LaNi4Al in Cmmm, orthorhombic was studied in r2SCAN (remark: metallic, and in good metals electrons carry most of the heat), where its electronic thermal conductivity κe at 300 K estimated using the Wiedemann-Franz law equals 38 W/(m·K), its bulk-to-shear modulus ratio equals 2.32, its longitudinal sound velocity equals 5.29 km/s, its S-wave velocity VS equals 2.77 km/s, its mean sound velocity vm equals 3.10 km/s, its Debye temperature θD equals 377 K and its glass limit of κ_lat equals 1.0 W/(m·K). Measurements on LaNi4Al (alloy, P6/mmm) find a mean speed of sound of 3.11 km/s (from resonant ultrasound moduli at 3 K) and a Debye temperature of 375 K (from elastic constants, from resonant ultrasound moduli at 3 K).
Y2PdCuGa4 in Amm2 was studied in r2SCAN (remark: metallic, and in good metals electrons carry most of the heat), where its electronic thermal conductivity κe at 300 K estimated using the Wiedemann-Franz law equals 25 W/(m·K), its bulk-to-shear modulus ratio equals 1.66, its longitudinal sound velocity equals 5.01 km/s, its S-wave velocity VS equals 2.89 km/s, its mean sound velocity vm equals 3.21 km/s, its Debye temperature θD equals 365 K and its glass limit of κ_lat equals 0.88 W/(m·K).
Pt4B3 in C2/c was studied in r2SCAN (remark: metallic, and in good metals electrons carry most of the heat), where its electronic thermal conductivity κe at 300 K estimated using the Wiedemann-Franz law equals 24 W/(m·K), its bulk-to-shear modulus ratio equals 7.13, its longitudinal sound velocity equals 4.25 km/s, its S-wave velocity VS equals 1.46 km/s, its mean sound velocity vm equals 1.66 km/s, its Debye temperature θD equals 213 K and its glass limit of κ_lat equals 0.74 W/(m·K).
V2GeC MAX phase was studied in r2SCAN (remark: metallic, and in good metals electrons carry most of the heat), where its electronic thermal conductivity κe at 300 K estimated using the Wiedemann-Franz law equals 25 W/(m·K), its bulk-to-shear modulus ratio equals 1.82, its longitudinal sound velocity equals 7.17 km/s, its S-wave velocity VS equals 4.04 km/s, its mean sound velocity vm equals 4.49 km/s, its Debye temperature θD equals 589 K and its glass limit of κ_lat equals 1.6 W/(m·K).
YRu2Ge2 in I4/mmm, tetragonal was studied in r2SCAN (remark: metallic, and in good metals electrons carry most of the heat), where its electronic thermal conductivity κe at 300 K estimated using the Wiedemann-Franz law equals 36 W/(m·K), its bulk-to-shear modulus ratio equals 2.18, its longitudinal sound velocity equals 5.37 km/s, its S-wave velocity VS equals 2.86 km/s, its mean sound velocity vm equals 3.20 km/s, its Debye temperature θD equals 365 K and its glass limit of κ_lat equals 0.91 W/(m·K).
Within r2SCAN, Sc2VC2 in C2/c, monoclinic (remark: metallic, and in good metals electrons carry most of the heat) is found to have an electronic thermal conductivity κe at 300 K estimated using the Wiedemann-Franz law of 19 W/(m·K), a bulk-to-shear modulus ratio of 1.35, a longitudinal sound velocity of 8.33 km/s, a S-wave velocity VS of 5.09 km/s, a mean sound velocity vm of 5.62 km/s, a Debye temperature θD of 702 K and a glass limit of κ_lat of 1.8 W/(m·K).
Within r2SCAN, Hf2PdAg3 in P4mm, tetragonal (remark: metallic, and in good metals electrons carry most of the heat) is found to have an electronic thermal conductivity κe at 300 K estimated using the Wiedemann-Franz law of 18 W/(m·K), a bulk-to-shear modulus ratio of 2.86, a longitudinal sound velocity of 4.15 km/s, a S-wave velocity VS of 2.02 km/s, a mean sound velocity vm of 2.27 km/s, a Debye temperature θD of 258 K and a glass limit of κ_lat of 0.66 W/(m·K).
Within r2SCAN, HfRuRhIn in F-43m, cubic (remark: metallic, and in good metals electrons carry most of the heat) is found to have an electronic thermal conductivity at 300 K from the Wiedemann–Franz law (PBEsol) of 75 W/(m·K), a bulk-to-shear modulus ratio of 1.93, a longitudinal sound velocity of 5.19 km/s, a S-wave velocity VS of 2.88 km/s, a mean sound velocity vm of 3.20 km/s, a Debye temperature θD of 375 K and a glass limit of κ_lat of 0.94 W/(m·K).
Within r2SCAN, TiCu2P in I4_1/amd, tetragonal (remark: metallic, and in good metals electrons carry most of the heat) is found to have an electronic thermal conductivity κe at 300 K estimated using the Wiedemann-Franz law of 19 W/(m·K), a bulk-to-shear modulus ratio of 2.24, a longitudinal sound velocity of 6.30 km/s, a S-wave velocity VS of 3.34 km/s, a mean sound velocity vm of 3.73 km/s, a Debye temperature θD of 476 K and a glass limit of κ_lat of 1.3 W/(m·K).
Within r2SCAN, Ca2Pd2Zn in Immm (remark: metallic, and in good metals electrons carry most of the heat) is found to have an electronic thermal conductivity κe at 300 K estimated using the Wiedemann-Franz law of 79 W/(m·K), a bulk-to-shear modulus ratio of 2.37, a longitudinal sound velocity of 4.37 km/s, a S-wave velocity VS of 2.27 km/s, a mean sound velocity vm of 2.55 km/s, a Debye temperature θD of 274 K and a glass limit of κ_lat of 0.65 W/(m·K).
Within r2SCAN, AlB2-type ScB2 in P6/mmm (at 300 K) (remark: metallic, and in good metals electrons carry most of the heat; the lattice part leaves out scattering by electrons, so may be too high) is found to have an electronic thermal conductivity κe at 300 K estimated using the Wiedemann-Franz law of 84 W/(m·K), a lattice thermal conductivity (kL) of 76 W/(m·K), an isotopically pure lattice thermal conductivity of 86 W/(m·K), a κph with boundary scattering for 100 nm grains of 32 W/(m·K), a lattice thermal diffusivity (D_lat) of 29 mm²/s, a CV of 2.65 MJ/(m³ K) and a heat-capacity-weighted anharmonic phonon linewidth as a percentage of frequency of 0.45.
YCu5 in F-43m, cubic was studied in r2SCAN (remark: metallic, and in good metals electrons carry most of the heat), where its electronic thermal conductivity κe at 300 K estimated using the Wiedemann-Franz law equals 21 W/(m·K), its bulk-to-shear modulus ratio equals 3.37, its longitudinal sound velocity equals 4.61 km/s, its S-wave velocity VS equals 2.12 km/s, its mean sound velocity vm equals 2.39 km/s, its Debye temperature θD equals 294 K and its glass limit of κ_lat equals 0.84 W/(m·K).
beta-ZrSi in Cmcm was studied in r2SCAN (remark: metallic, and in good metals electrons carry most of the heat), where its electronic thermal conductivity κe at 300 K estimated using the Wiedemann-Franz law equals 55 W/(m·K), its bulk-to-shear modulus ratio equals 1.53, its longitudinal sound velocity equals 7.07 km/s, its S-wave velocity VS equals 4.18 km/s, its mean sound velocity vm equals 4.63 km/s, its Debye temperature θD equals 530 K and its glass limit of κ_lat equals 1.3 W/(m·K).
Within r2SCAN, NbRu6Al5 in Immm, orthorhombic (remark: metallic, and in good metals electrons carry most of the heat) is found to have an electronic thermal conductivity κe at 300 K estimated using the Wiedemann-Franz law of 38 W/(m·K), a bulk-to-shear modulus ratio of 1.96, a longitudinal sound velocity of 6.76 km/s, a S-wave velocity VS of 3.72 km/s, a mean sound velocity vm of 4.15 km/s, a Debye temperature θD of 516 K and a glass limit of κ_lat of 1.4 W/(m·K).
Within r2SCAN, SrNiRuSi2 in I-4m2 (remark: metallic, and in good metals electrons carry most of the heat) is found to have an electronic thermal conductivity κe at 300 K estimated using the Wiedemann-Franz law of 35 W/(m·K), a bulk-to-shear modulus ratio of 1.26, a longitudinal sound velocity of 5.37 km/s, a S-wave velocity VS of 3.33 km/s, a mean sound velocity vm of 3.67 km/s, a Debye temperature θD of 421 K and a glass limit of κ_lat of 0.99 W/(m·K).
YAlSi in Cmcm, orthorhombic was studied in r2SCAN (remark: metallic, and in good metals electrons carry most of the heat), where its electronic thermal conductivity κe at 300 K estimated using the Wiedemann-Franz law equals 47 W/(m·K), its bulk-to-shear modulus ratio equals 1.36, its longitudinal sound velocity equals 6.75 km/s, its S-wave velocity VS equals 4.11 km/s, its mean sound velocity vm equals 4.54 km/s, its Debye temperature θD equals 502 K and its glass limit of κ_lat equals 1.1 W/(m·K).
V4BC2 in Cmcm was studied in r2SCAN (remark: metallic, and in good metals electrons carry most of the heat), where its electronic thermal conductivity κe at 300 K estimated using the Wiedemann-Franz law equals 11 W/(m·K), its bulk-to-shear modulus ratio equals 1.68, its longitudinal sound velocity equals 9.25 km/s, its S-wave velocity VS equals 5.33 km/s, its mean sound velocity vm equals 5.92 km/s, its Debye temperature θD equals 823 K and its glass limit of κ_lat equals 2.4 W/(m·K).
Within r2SCAN+rVV10, Sn5SbTe4 in I4/mmm, tetragonal (remark: metallic, and in good metals electrons carry most of the heat) is found to have an electronic thermal conductivity at 300 K from the Wiedemann–Franz law (PBEsol) of 12 W/(m·K), a bulk-to-shear modulus ratio of 1.84, a longitudinal sound velocity of 3.54 km/s, a S-wave velocity VS of 1.99 km/s, a mean sound velocity vm of 2.21 km/s, a Debye temperature θD of 210 K and a glass limit of κ_lat of 0.42 W/(m·K).
SrNiAl4 in Pmma, orthorhombic was studied in r2SCAN (remark: metallic, and in good metals electrons carry most of the heat), where its electronic thermal conductivity at 300 K from the Wiedemann–Franz law (PBEsol) equals 27 W/(m·K), its bulk-to-shear modulus ratio equals 1.18, its longitudinal sound velocity equals 5.82 km/s, its S-wave velocity VS equals 3.67 km/s, its mean sound velocity vm equals 4.04 km/s, its Debye temperature θD equals 450 K and its glass limit of κ_lat equals 1.0 W/(m·K).
Within r2SCAN, Au2GaSb in R3m, rhombohedral (remark: metallic, and in good metals electrons carry most of the heat) is found to have an electronic thermal conductivity κe at 300 K estimated using the Wiedemann-Franz law of 42 W/(m·K), a bulk-to-shear modulus ratio of 5.46, a longitudinal sound velocity of 3.12 km/s, a S-wave velocity VS of 1.20 km/s, a mean sound velocity vm of 1.36 km/s, a Debye temperature θD of 146 K and a glass limit of κ_lat of 0.40 W/(m·K).